DFT results

## monoclinic Sc₄Nb₂Si₃C₃ (space group C2/c)
DFT-r2SCAN results
E_f: -0.7 eV/atom

## trigonal Ga₂AlBP₄ (space group P3m1)
PET-OMat-S (machine-learned potential) results
wavenumber of the lowest-lying optical phonon at the Brillouin zone centre (negative if imaginary): 68.39 cm-1

## monoclinic K₂Pt₃TiI₆Cl₆ (space group C2/m), (010) surface plane
DFT-r2SCAN results
γ_surf: 0.1 J/m2

## monoclinic tantalum diarsenide (TaAs₂) (space group C2/m), +2% biaxial (001) strain at constant perpendicular cell length
PET-OMat-S+D3(BJ) (machine-learned potential) results
strain energy: 14.44 meV atom⁻¹
average in-plane normal stress (+ tensile, − compressive): 6.130 GPa

## cubic MoSeI (space group F-43m)
DFT-r2SCAN results
minimum Mo–Se interatomic distance: 2.47 Å
minimum Mo–I interatomic distance: 2.99 Å

## tetragonal Ca₂NiAl₄Sn₂ (space group I4/mmm), 119Sn Mössbauer resonance
DFT-r2SCAN results
isomer shift (IS) at the Sn site relative to CaSnO₃ or SnO₂: 1.92 mm/s
Sn quadrupole splitting: -0.18 mm/s
principal component of the electric field gradient at the tin site: 2.18 ×10²¹ V/m²
Sn-site field-gradient asymmetry parameter: 0.00

## monoclinic PtZn₈Ga₂ (space group C2/m)
DFT-r2SCAN results
principal component of the electric field gradient at the gallium site: -1.32 ×10²¹ V/m²
Ga-site field-gradient asymmetry parameter: 0.27
magnitude of e²qQ/h at the Ga site: 5.45 MHz
position of the highest-frequency peak in the gallium NQR spectrum: 2.76 MHz

## monoclinic Na₂PaSnTe₄ (space group P2/m)
r2SCAN+rVV10 results
protactinium site moment: 0.96 Bohr magnetons

## orthorhombic KSb (space group P2₁2₁2₁)
r2SCAN+rVV10 results
E above hull: 0.0 meV atom⁻¹
cohesive energy of the solid: 2.42 eV/atom
crystal density: 3.51 g/cc
heat of formation with spin-orbit effects included: -0.565 eV/atom
experiment: KSb (P21/c): density 3.52 g/cm³ (X-ray), formation enthalpy -83 kJ/mol (298 K, thermochemical tables)

## tetragonal Ca₂AuSb (space group P4/mmm)
r2SCAN+rVV10 results
imaginary part of the interband dielectric function at 0.5 eV: 12
imaginary part of the interband dielectric function at 0.75 eV: 13
imaginary part of the interband dielectric function at 1 eV: 11
imaginary part of the interband dielectric function at 1.25 eV: 14
imaginary part of the interband dielectric function at 1.5 eV: 28
imaginary part of the interband dielectric function at 2 eV: 16

## triclinic ZnGa₂Te₂Se₂ (space group P1), temperature: 300 K
r2SCAN+rVV10 results
κ_L,a: 5.9 W m-1 K-1
κ_lat (b axis): 6.4 W m-1 K-1
κ_L along c: 7.5 W m-1 K-1

## monoclinic TlCeBr₄ (space group C2/c)
r2SCAN+U results
energy offset ΔE to the next same-spin valence band: 0.00 eV
energy offset to the valence-band maximum of the other spin channel: 0.72 eV